{"compound": "Na3Cr2TiS6", "space_group": "No. 12", "method": "DFT (r2SCAN)", "Néel temperature T_N [K]": 53, "MFA critical temperature T_c [K]": 102, "Curie–Weiss temperature [K]": 55, "width of the magnon spectrum [meV]": 39}
{"compound": "Ti2FeB2", "space_group": "No. 65", "method": "DFT (r2SCAN)", "Néel temperature T_N [K]": 450, "MFA critical temperature T_c [K]": 657, "Curie–Weiss temperature [K]": 591, "spin-wave velocity along the fastest direction [km s⁻¹]": 23}
{"compound": "K4Ni3O6", "space_group": "No. 1", "method": "r2SCAN+U", "Néel temperature T_N [K]": 3.1, "MFA critical temperature T_c [K]": 13, "Curie–Weiss temperature [K]": -1.7, "width of the magnon spectrum [meV]": 8.9, "spin-wave velocity along the fastest direction [km s⁻¹]": 2.9, "minimum magnon velocity v_min [km s⁻¹]": 0.42}
{"compound": "NaSr3RuO6", "space_group": "No. 167", "method": "DFT (r2SCAN)", "Néel temperature T_N [K]": 62, "MFA critical temperature T_c [K]": 82, "Curie–Weiss temperature [K]": -85, "width of the magnon spectrum [meV]": 14, "spin-wave velocity along the fastest direction [km s⁻¹]": 8.5, "minimum magnon velocity v_min [km s⁻¹]": 6.6}
{"compound": "ScTi5", "space_group": "No. 15", "method": "DFT (r2SCAN)", "Néel temperature T_N [K]": 126, "MFA critical temperature T_c [K]": 167, "Curie–Weiss temperature [K]": 72, "spin-wave velocity along the fastest direction [km s⁻¹]": 38}
{"compound": "V2PdPt", "space_group": "P4/mmm", "method": "DFT (r2SCAN)", "remark": "The state that began with all its spins parallel has lost its moments, and lies 54 meV per spin above this order in r2SCAN, which is far less than parallel spins do in the model. So its spins don't follow the model, and none of these values can be relied on", "Néel temperature T_N [K]": 339, "MFA critical temperature T_c [K]": 523, "Curie–Weiss temperature [K]": -1210, "width of the magnon spectrum [meV]": 249, "spin-wave velocity along the fastest direction [km s⁻¹]": 84}
{"compound": "manganous sulfate", "space_group": "No. 31", "method": "r2SCAN+U", "Néel temperature T_N [K]": 19, "MFA critical temperature T_c [K]": 28, "Curie–Weiss temperature [K]": -39, "width of the magnon spectrum [meV]": 3.0, "spin-wave velocity along the fastest direction [km s⁻¹]": 1.3, "minimum magnon velocity v_min [km s⁻¹]": 0.96, "measured": "MnSO4 (Cmcm): Néel temperature 11.5 K (by magnetic susceptibility, on a powder), Curie-Weiss temperature -24 K (Curie-Weiss fit to paramagnetic susceptibility)"}
{"compound": "V3AsN", "space_group": "No. 63", "method": "DFT (r2SCAN)", "remark": "The state that began with all its spins parallel has lost its moments, and lies 15 meV per spin above this order in r2SCAN, which is far less than parallel spins do in the model. So its spins don't follow the model, and none of these values can be relied on", "Néel temperature T_N [K]": 298, "MFA critical temperature T_c [K]": 630, "Curie–Weiss temperature [K]": -516}
{"compound": "MnVO(PO4)", "space_group": "No. 2", "method": "r2SCAN+U", "Néel temperature T_N [K]": 63, "MFA critical temperature T_c [K]": 135, "Curie–Weiss temperature [K]": -96, "width of the magnon spectrum [meV]": 31, "spin-wave velocity along the fastest direction [km s⁻¹]": 6.7, "minimum magnon velocity v_min [km s⁻¹]": 1.8}
{"compound": "Ba2MnTaO6", "space_group": "C2/c", "method": "r2SCAN+U", "Néel temperature T_N [K]": 43, "MFA critical temperature T_c [K]": 85, "Curie–Weiss temperature [K]": 28, "width of the magnon spectrum [meV]": 21, "spin-wave velocity along the fastest direction [km s⁻¹]": 7.1, "minimum magnon velocity v_min [km s⁻¹]": 0.97}
{"compound": "K2Cr2GeSe6", "space_group": "C2/m", "method": "r2SCAN+rVV10", "Néel temperature T_N [K]": 29, "MFA critical temperature T_c [K]": 115, "Curie–Weiss temperature [K]": -1.9, "width of the magnon spectrum [meV]": 40, "spin-wave velocity along the fastest direction [km s⁻¹]": 6.0}
{"compound": "CaCuMg6O8", "space_group": "P4/mmm", "method": "r2SCAN+U", "Néel temperature T_N [K]": 16, "MFA critical temperature T_c [K]": 38, "Curie–Weiss temperature [K]": -91, "width of the magnon spectrum [meV]": 20, "spin-wave velocity along the fastest direction [km s⁻¹]": 13, "minimum magnon velocity v_min [km s⁻¹]": 4.6}
{"compound": "BiGaRuO6", "space_group": "No. 102", "method": "DFT (r2SCAN)", "Néel temperature T_N [K]": 60, "MFA critical temperature T_c [K]": 84, "Curie–Weiss temperature [K]": -40, "width of the magnon spectrum [meV]": 36, "spin-wave velocity along the fastest direction [km s⁻¹]": 12, "minimum magnon velocity v_min [km s⁻¹]": 5.6}
{"compound": "K3MnO4", "space_group": "I-42m", "method": "r2SCAN+U", "Néel temperature T_N [K]": 1.7, "MFA critical temperature T_c [K]": 2.4, "Curie–Weiss temperature [K]": -4.4, "width of the magnon spectrum [meV]": 0.82, "spin-wave velocity along the fastest direction [km s⁻¹]": 0.43, "minimum magnon velocity v_min [km s⁻¹]": 0.30}
{"compound": "MoMnSb", "space_group": "No. 216", "method": "DFT (r2SCAN)", "remark": "The state that began with all its spins parallel has lost its moments, and lies 5.6 meV per spin above this order in r2SCAN, which is far less than parallel spins do in the model. So its spins don't follow the model, and none of these values can be relied on", "Néel temperature T_N [K]": 36, "MFA critical temperature T_c [K]": 55, "Curie–Weiss temperature [K]": -134, "width of the magnon spectrum [meV]": 64, "spin-wave velocity along the fastest direction [km s⁻¹]": 32}
{"compound": "C6H3FeN2O5", "space_group": "No. 15", "method": "r2SCAN+rVV10", "Néel temperature T_N [K]": 51, "MFA critical temperature T_c [K]": 88, "Curie–Weiss temperature [K]": -97, "width of the magnon spectrum [meV]": 11, "spin-wave velocity along the fastest direction [km s⁻¹]": 3.8, "minimum magnon velocity v_min [km s⁻¹]": 2.0}